When non-crystalline Hf0.57Mg0.43O1.57 is calculated with r2SCAN+rVV10 (remark: a learned potential made the glass), the harmonic heat capacity (100 K) is 0.136 J/(g K), the harmonic heat capacity (150 K) is 0.212 J/(g K), the harmonic heat capacity (200 K) is 0.273 J/(g K), the harmonic heat capacity (250 K) is 0.319 J/(g K), the harmonic heat capacity (300 K) is 0.352 J/(g K) and the harmonic heat capacity (400 K) is 0.394 J/(g K).

We ran r²SCAN on lanthanum (P6/mmm, No. 191) and found that its width of hyperbolic range is 0.00 eV and its mean interband ε2 from 800 to 2500 nm is 54.

We ran r2SCAN+rVV10 on Tl3CeU2Se6 (C2/m, No. 12) and found that its distance to the next valence band of its spin is 0.02 eV.

We ran r2SCANh on Cd5OTe4 (I-4m2, No. 119) and found that its calculated smallest direct gap is 1.344 eV.

When SrSn(PO4)2 (C2/c) is calculated with r²SCAN, the field gradient Vzz (P) is -3.03 ×10²¹ V/m² and the field gradient's asymmetry (P) is 0.08.

We ran r²SCAN on Ac2InCrS6 (P21/c, No. 14) and found that its energy above hull is 14 meV/atom, its cohesive energy is 4.79 eV/atom, its density is 5.84 g/cm³ and its formation energy with spin-orbit coupling is -1.718 eV/atom.

We ran r2SCAN+rVV10 on Tl3U3VSe8 (R-3m, No. 166) and found that its calculated band gap is 0.0 eV.

We ran r2SCAN with spin–orbit coupling on BaP3 (P21/c, No. 14) and found that its undoped Seebeck coefficient with scattering by density of states (900 K) is -90 μV/K.

When thallium dihydrogen phosphite (Pna21, No. 33) is calculated with r²SCAN, the elastic constant (C11) is 25.4 GPa, the elastic constant (C12) is 7.8 GPa, the elastic constant (C13) is 8.9 GPa, the elastic constant (C22) is 23.9 GPa, the elastic constant (C23) is 9.1 GPa and the elastic constant (C33) is 16.0 GPa.

We ran r²SCAN on the (0001) surface of YNiP (P63/mmc) (ending in half a plane of Y over NiP) and found that its tensile surface stress averaged over directions is -0.2 N/m.

When Ca2Cu2Ge2C (C2/m, No. 12) is calculated with LDA, the density of states within about 0.2 eV of the Fermi level is 0.460 states/eV per atom.

We ran a hybrid's calculation of manganese's light (HSE06 ΔSCF on r2SCAN+U's structure, scaled to measurement) on ilmenite magnesium metastannate and found that its energy of Mn²⁺'s emission is 1.94 eV.

We ran r²SCAN on BaNiGa (P213) and found that its volume is 25 Å³/atom.

When C7H11ClN2O2S (P-1, No. 2) is calculated with r2SCAN+rVV10 shifted to the HSE06 gap, the refractive index at long wavelengths is 1.75, the electronic permittivity is 3.07, the refractive index at 589 nm is 1.79, the birefringence at long wavelengths is 0.312, the birefringence at 589 nm is 0.356 and the Abbe number is 24.

We ran r2SCAN with HSE06 band edges on Zn vacancy in alpha-ZnP2 (P43212) (remark: further charges may be stable) and found that its zero phonon line (electron capture at charge -1) is 1.11 eV, its relaxation energy (electron capture at charge -1) is 0.14 eV, its mean phonon energy (electron capture at charge -1) is 27 meV, its lower bound on the Huang Rhys factor (electron capture at charge -1) is 5.2, its classical barrier to nonradiative capture (electron capture at charge -1) is 1.67 eV and its emission peak if radiative (electron capture at charge -1) is 0.97 eV.

We ran LDA on In2S3 (R-3c) (-0.75% uniaxial strain along [0001]) (remark: doubtful: the gap is so narrow that the bands may be inverted) and found that its hole mass (harmonic mean over directions) is 0.667 m_e.

We ran r²SCAN on Ti3NiIr2In2Ga (Amm2, No. 38) and found that its electrons per atom (filled shells, Ti 3d) is 2.8, its band centre from the Fermi level (filled shells, Ti 3d) is -2.27 eV, its electrons per atom (filled shells, Ni 3d) is 8.9, its band centre from the Fermi level (filled shells, Ni 3d) is -2.14 eV, its electrons per atom (filled shells, Ir 5d) is 8.0 and its band centre from the Fermi level (filled shells, Ir 5d) is -3.33 eV.

We ran r²SCAN on In7Ga5 (Pmm2, No. 25) and found that its states at the Fermi level is 0.42 per eV per atom.

We ran r²SCAN on NiMn2S4 (C2/m) and found that its energy of formation is -0.8 eV/atom.

When RuPt3Cu2Al6 (I4mm, No. 107) is calculated with TM, the volume is 14 Å³/atom.

We ran GGA-PBEsol on AgAu2TeSe3Cl (Cm, No. 8) and found that its hole mass (harmonic mean over directions) is 0.556 m_e.

We ran r²SCAN on Ti4IrIn (C2/m, No. 12) and found that its permittivity at 633 nm (ε1) is 1.0 and its permittivity at 633 nm (ε2) is 26.

We ran r2SCAN+rVV10 with HSE06 band edges on the Au(001)/Sr-terminated SrZrO3(101) interface and found that its electron barrier is 2.59 eV.

We ran anisotropic Eliashberg theory in r2SCAN on LiMgTi2TaC2O3 (R3m, No. 160) and found that its superconducting temperature by anisotropic Eliashberg theory in r2SCAN is 0.6 K.

We ran HSE on Ag2CuZnCl6 (P1) and found that its calculated band gap is 1.6 eV.

When MnGeTeO6 (P-31c) is calculated with r2SCAN+U, the energy of formation is -1.7 eV/atom.

In the lab, Sr3MgSi2O8 (monoclinic P21/a, P21/c) shows a band gap of 5.96 eV (powder, diffuse reflectance spectroscopy). We ran HSE on tristrontium magnesium disilicate (C2/c, No. 15) and found that its calculated least direct gap is 6.58 eV and its calculated band gap with spin-orbit coupling is 6.58 eV.

We ran r2SCAN+rVV10 on NbP2Se6 (P1) and found that its bulk modulus is 20 GPa.

We ran r²SCAN on Ba3AgAl4 (Pmmn, No. 59) and found that its colour CIELAB (L*) is 76, its colour CIELAB (a*) is 2, its colour CIELAB (b*) is 1 and its colour CIELAB (C*) is 2.

When CaMgPH (R-3m, No. 166) is calculated with GGA-PBEsol, the elastic Debye temperature is 525.5 K.

When the point defect V_As in LiAsSe2 (Cc, No. 9) (in the growth that favours it most) is calculated with r2SCAN with HSE06 band edges, the formation energy with Fermi level at valence band top (charge +3) is 0.97 eV, the formation energy with Fermi level at valence band top (charge +2) is 0.30 eV, the formation energy with Fermi level at valence band top (charge +1) is 0.29 eV, the formation energy with Fermi level at valence band top (charge 0) is 1.09 eV, the formation energy with Fermi level at valence band top (charge -1) is 1.47 eV and the formation energy with Fermi level at valence band top (charge -2) is 2.95 eV.

When Y4AuC2S (P-6m2, No. 187) is calculated with r²SCAN, the energy of formation is -1.1 eV/atom.